1. Zr₃N₂S (No. 194): DFT-r2SCAN colour CIELAB (L*) 89, colour CIELAB (a*) -2, colour CIELAB (b*) 6, colour CIELAB (C*) 6
2. Sc7RhCl12 (R-3): DFT-HSE06 sizes of the largest moments within atomic spheres (Sc) 0.57 μB
3. Li₂Ca₃Al (No. 164): DFT-r2SCAN reflectance (450 nm) 50 %, reflectance (550 nm) 44 %, reflectance (633 nm) 50 %, reflectance (650 nm) 52 %
4. Na₂TlPmI₆ (No. 146): r2SCAN+rVV10 mean Bader basin volume (Na) 10.2 Å³, mean Bader basin volume (Tl) 33.5 Å³, mean Bader basin volume (Pm) 20.3 Å³, mean Bader basin volume (I) 54.6 Å³
5. Ti3TlN (Pm-3m), (110) surface: DFT (LDA) surface energy 2.3 J/m2
6. BaMnO₂Cl (No. 63): r2SCAN+SOC orbital moments (spins along b, Mn) -0.017 μB
7. FeCoSn2 (P4/mmm): PBEsol+DMFT calculated band gap 0.0 eV
8. SrCaO₂ (No. 123): DFT-HSE06 calculated band gap 4.9 eV
9. KLa₅C₂Cl₁₀ (No. 14): r2SCAN+rVV10 distance to the next valence band 0.00 eV
10. β-AlGa₀.₅In₀.₅O₃–β-Ga₀.₇₅Al₁.₂₅O₃ heterointerface, (2̄01) orientation, at the in-plane lattice constant of β-Al₀.₂₅Ga₁.₇₅O₃: a dielectric-dependent hybrid+SOC (remark: this method failed a lab check: barrier for holes) hole barrier from the first layer into the second 0.557 eV
11. Y₂Mg₃Fe₂ (No. 65): DFT-r2SCAN states at the Fermi level per eV per atom of its element (Y 4d) 0.61, states at the Fermi level per eV per atom of its element (Fe 3d) 0.63
12. Bi₇O₅F₁₁ (No. 5): HSE06+D3 volume 15 Å³/atom; vs experimental value: volume 14.85 Å³/atom (293 K, diffraction)
13. xenon (Xe) (No. 194): r2SCAN+rVV10 mean electron effective mass 0.38 m_e
14. ScFeNiSi₂ (No. 119): DFT-r2SCAN interband ε2 (0.5 eV) 82, interband ε2 (0.75 eV) 54, interband ε2 (1 eV) 33, interband ε2 (1.25 eV) 23, interband ε2 (1.5 eV) 18, interband ε2 (2 eV) 14
15. Pt₂CuAl (No. 65): DFT-PBEsol bulk modulus 220 GPa
16. Ba2MgFeO6 (Fm-3m): DFT-HSE06 calculated band gap 0.0 eV
17. Zn₄InAs₃ (No. 166), electrons as charge carriers: r2SCAN+SOC (remark: The undoped crystal's own electrons and holes change the coefficient by 10 μV/K or more up to 10²¹ per cm³ at 300 K, up to 10²¹ at 600 K and up to 10²¹ at 900 K, and the second set's often at heavier doping and lower temperature too. Those values hang on the overlap, and on giving electrons and holes the same relaxation time. r2SCAN can close a real gap. HSE06 gives these bands no gap) Seebeck coefficient at 900 K (doping 1e+18 per cm³) -17 μV/K, Seebeck coefficient at 900 K (doping 1e+19 per cm³) -17 μV/K, Seebeck coefficient at 900 K (doping 1e+20 per cm³) -19 μV/K, Seebeck coefficient at 900 K (doping 1e+21 per cm³) -29 μV/K
18. TlNiMo₂O₈ (No. 164): r2SCAN+U formation energy -1.6 eV/atom
19. monoclinic zirconium dioxide (No. 14), La–C defect pair (La_Zr–C_O): DFT-HSE06 (remark: the host may rearrange around C_O–La_Zr(+5); C_O–La_Zr(+5) may not be converged; C_O(+6) may not be converged; the host may rearrange around La_Zr(+2)) binding energy (positive if they attract) (Fermi level at the host's own trapped hole's level) 0.79 eV
20. Sc₅Sn₃ (No. 193): the RPA on formation and cohesion (on r2SCAN's orbitals) cohesive energy by the RPA 4.46 eV per atom
21. 2H-silver nickelate (No. 194): r2SCAN+U mean interband ε2 from 800 to 2500 nm 6.8
22. La₂Ag₃ZnGa₄ (No. 115): DFT-r2SCAN electrons per atom (filled shells, La 5d) 2.1, band centre from the Fermi level (filled shells, La 5d) -2.09 eV, electrons per atom (filled shells, La 4f) 0.1, band centre from the Fermi level (filled shells, La 4f) -1.55 eV, electrons per atom (filled shells, Ag 4d) 9.7, band centre from the Fermi level (filled shells, Ag 4d) -5.36 eV
23. BeCr2S4 (Fd-3m), (111) surface: DFT-r2SCAN surface energy 1.0 J/m2
24. Sc₆SnSb₅ (No. 12): r2SCAN+rVV10 states at the Fermi level per eV per atom of its element (Sc 3d) 0.21, states at the Fermi level per eV per atom of its element (Sn 5s) 0.002, states at the Fermi level per eV per atom of its element (Sn 5p) 0.49, states at the Fermi level per eV per atom of its element (Sb 5s) 0.002, states at the Fermi level per eV per atom of its element (Sb 5p) 0.16
25. Fe₁₅Ir (No. 221): DFT-r2SCAN highest phonon frequency 306 cm-1, mean phonon frequency 214 cm-1, Debye temperature of the mean phonon frequency 410 K, widest phonon gap 0 cm-1, zero point energy 39.7 meV/atom, isochoric specific heat at 298 K 0.353 J/(g K)
26. Tl₂Ag₂CdF₆ (No. 12): DFT-HSE06 calculated band gap 3.8 eV
27. Li₂Cu₂SiTe₃Se (No. 8), H at an interstitial site (Hᵢ): the study of a defect (r2SCAN, against HSE06's band edges) defect's formation energy in mid-gap, under the growth that favours it 1.29 eV
28. PuTiBr₆ (No. 12): r2SCAN+U+rVV10 hole mass (at 6° from [10−1]) 43 m_e
29. Mg₂VO₄ (No. 141), neutral O vacancy (Vac_O), O-rich conditions: r2SCAN+U change of net moment 2 μB
30. YMoB₄ (No. 55), valence-band holes: r2SCAN+SOC (remark: The undoped crystal's own electrons and holes change the coefficient by 10 μV/K or more up to 10¹⁸ per cm³ at 300 K, up to 10¹⁹ at 600 K and up to 10²⁰ at 900 K, and the second set's often at heavier doping and lower temperature too. Those values, of which some even have their sign reversed, hang on the gap, and on giving electrons and holes the same relaxation time. r2SCAN usually makes a gap too narrow. HSE06 gives these bands a gap of 0.54 eV) Seebeck coefficient at 900 K (doping 1e+18 per cm³) -11 μV/K, Seebeck coefficient at 900 K (doping 1e+19 per cm³) 14 μV/K, Seebeck coefficient at 900 K (doping 1e+20 per cm³) 169 μV/K, Seebeck coefficient at 900 K (doping 1e+21 per cm³) 120 μV/K
31. TaNi₄Ga (No. 216): DFT-PBEsol volume 12 Å³/atom
32. FrZnI₃ (No. 194): DFT-PBEsol mean electron effective mass 0.55 m_e